With r²SCAN, we obtain for GdRb2F6 in No. 189 an electric field gradient V_zz at Rb of 5.83 ×10²¹ V/m², an EFG asymmetry parameter η at the Rb site of 0.00, a size of the Rb NMR quadrupolar coupling C_Q of 18.8 MHz, a highest Rb NQR frequency of 9.41 MHz, an electric field gradient V_zz at Gd of -3.31 ×10²¹ V/m² and an EFG asymmetry parameter η at the Gd site of 0.00. Calculations on Zn12Au7La2 in No. 147 with r²SCAN yield an electric field gradient V_zz at La of -9.17 ×10²¹ V/m², an EFG asymmetry parameter η at the La site of 0.00, a size of the La NMR quadrupolar coupling C_Q of 45.7 MHz and a highest La NQR frequency of 9.78 MHz. With PET-OMAD-S (machine-learned potential), we obtain for LiNa2BN2 in I4/mmm an average volume per atom of 13.4 Å3/atom. With Monte Carlo on r2SCAN's valleys, we obtain for ZnMgO2 in No. 33 (bands: r2scan, direction: fastest, kelvin: 300, field: 300, length: 50) (remark: still rising where the simulation ends) an electron v_d,max of 2.56 10⁷ cm/s. With SCAN, we obtain for In4Pd3Ni in No. 229 a D(E) averaged from about 0.4 eV below to about 0.4 eV above E_F of 0.368 states/eV per atom. With r2SCAN+U+rVV10, we obtain for MoVO5 in No. 8 an E_above_hull of 42 meV atom⁻¹ and a volumetric mass density of 4.18 g/cm³. With r²SCAN, we obtain for the (011) surface plane of BiLa3O7 in No. 63 (terminated by O over 2 O) a surface energy per unit area of 0.80 J/m^2. Calculations on In2ZnGeN4 in No. 121 with r²SCAN yield an electron Fröhlich parameter α_e of 0.265, an electron-polaron binding energy E_b of 20 meV, a conduction-band polaron mass of 0.10 m₀, a hole Fröhlich parameter α_h of 0.785, a hole polaron binding energy of 58 meV and an effective LO phonon energy ħω_LO of 73 meV. With r2SCAN with HSE06 band edges, we obtain for a N vacancy in La3ONS2 in No. 12 (remark: further charges may be stable) a (2+/3+) triple donor level above the valence band of 1.39 eV, a (2+/3+) triple donor level below the conduction band of 1.54 eV, a (+/2+) double donor level above the valence band of 2.40 eV and a (+/2+) double donor level below the conduction band of 0.52 eV. With r2SCAN+rVV10 and r2SCAN, we obtain for Ag2In2SeS3 in C2 an electron Fröhlich parameter α_e of 0.322, an electron-polaron binding energy E_b of 9.5 meV, a conduction-band polaron mass of 0.12 m₀, a hole Fröhlich parameter α_h of 0.668, a hole polaron binding energy of 20 meV and an effective LO phonon energy ħω_LO of 30 meV. Calculations on TaSr3P3O in No. 62 (T = 600 K) with r2SCAN+rVV10 yield a median mean free path of heat-carrying phonons of 26 nm, a median group velocity of heat-carrying phonons of 2.3 km/s and a κ-weighted median phonon relaxation time of 9.5 ps. Calculations on V2GdLa2N6 in No. 139 with HSE yield a calculated band gap of 0.00 eV. Calculations on AlMg30CuO32 in No. 123 with r²SCAN yield an E_above_hull of 31 meV atom⁻¹, an E_coh per atom of 5.24 eV/atom and a volumetric mass density of 3.72 g/cm³. Calculations on MgKAs in No. 129 with r2SCAN+rVV10 yield a Pugh ratio (K/G) of 1.57, a speed of longitudinal sound waves of 4.52 km/s, a speed of sound (transverse waves) of 2.65 km/s, a v_m of 2.94 km/s, a Debye temp. of 294 K and a minimum lattice thermal conductivity of 0.62 W/m-K. Calculations on trigonal Bi2Cs3Br9 with PBE0 yield an a-axis lattice constant of 8.149 Å and a c lattice constant of 10.025 Å. Measurements on it find a = 7.969, c = 9.858 Å (trigonal (I), 300 K, powder XRD). With r²SCAN, we obtain for RhAg6F8 in No. 166 a formation energy per atom of -1.23 eV/atom.